* intermetallic CdSc2Zr [P4/mmm]: N12 volume 22.2 Å³/atom
* Na4Cd3(CO3)4(OH)2 [P2_1/c]: r2SCAN+rVV10 volume 11.0 Å³/atom
* iridium aluminum sulfide (IrAlS) [Pmn2_1]: r2SCAN volume 16.3 Å³/atom
* VAlTe2O8 [P2_1/c]: revPBE+D3 volume 12.9 Å³/atom; vs experimental value: volume 13.05 Å³/atom (298 K, diffraction)
* YTeH [P-6m2], under uniaxial strain of -2.4% in the [0001] direction: r2SCAN+rVV10 volume 19.2 Å³/atom
* lanthanum cobalt hydride (LaCoH5) [Immm], at a pressure of 8 GPa: PET-OMat-S (machine-learned potential) volume 8.1 Å³/atom
* hcp Mn, spin-paired calculation: r2SCAN volume 10.4 Å³/atom; vs experimental value: Mn (I-43m): volume 12.21 Å³/atom (298 K, diffraction)
* intermetallic Mg3Pd2Zn7 [R-3m]: r2SCAN volume 16.0 Å³/atom
* Mg2Ge2Sb3As [C2]: r2SCAN volume 29.6 Å³/atom
* K3ClI2 [P-3m1]: PBEsol+D3 volume 37.7 Å³/atom
* Hg2SiTe4 [C2]: PBEsol volume 31.4 Å³/atom
* intermetallic Sr2RuPd3Ga4 [P-4m2]: r2SCAN volume 19.7 Å³/atom
* Ge3MoSe6 [P-1]: r2SCAN+rVV10 volume 25.6 Å³/atom
* GaSiO3 [P-31m]: SevenNet-0 (machine-learned potential) volume 12.0 Å³/atom
* cobalt palladium arsenide (CoPdAs6) [C2/m]: r2SCAN volume 18.8 Å³/atom
* calcium ruthenium carbide (Ca2Ru2C3) [P2_1/c]: r2SCAN volume 14.3 Å³/atom
* W2O11P2 [P2_1/m]: r2SCAN volume 12.9 Å³/atom
* CaP2O6 [C2/c]: r2SCAN+rVV10 volume 13.2 Å³/atom; vs experimental value: CaP2O6 (Cc): volume 12.78 Å³/atom (273 K, diffraction)
* intermetallic Y5Ga3 [I4/mcm]: r2SCAN volume 25.9 Å³/atom; vs experimental value: Y5Ga3 (P4/ncc): volume 25.85 Å³/atom (diffraction)
* LiGaPO4F [P-1]: r2SCAN volume 10.4 Å³/atom
* Si6SnC2Ge3 [Fmm2]: r2SCAN volume 18.6 Å³/atom
* simple cubic Sb: PBEsol+D3(BJ) volume 27.4 Å³/atom; vs experimental value: volume 31.55 Å³/atom (diffraction)
* gallium vanadium oxide (GaV3O9) [C2/c]: r2SCAN+U volume 15.0 Å³/atom
* strontium iridium arsenide (SrIr2As2) [I4/mmm]: r2SCAN volume 20.1 Å³/atom
* copper gallium chloride (CuGa2Cl8) [P2_1/c]: r2SCAN+U+rVV10 volume 25.4 Å³/atom; vs experimental value: volume 26.94 Å³/atom (diffraction)
* bismuth ruthenium tantalum oxide (BiRuTaO7) [P2_1/c]: r2SCAN+rVV10 volume 12.6 Å³/atom
* half-Heusler RuTaSb: PET-OMAD-S (machine-learned potential) volume 19.1 Å³/atom
* BaRhAg2In4 [R-3m]: r2SCAN volume 24.4 Å³/atom
* NaLiAg2Sr2S4 [Cm]: r2SCAN volume 22.3 Å³/atom
* Hf2Ti3In3 [Immm]: r2SCAN volume 20.0 Å³/atom
* Ba2Bi2O7 [Imma]: r2SCAN volume 16.5 Å³/atom
* yttrium gold telluride (YAuTe2) [P-3m1]: SCAN volume 27.5 Å³/atom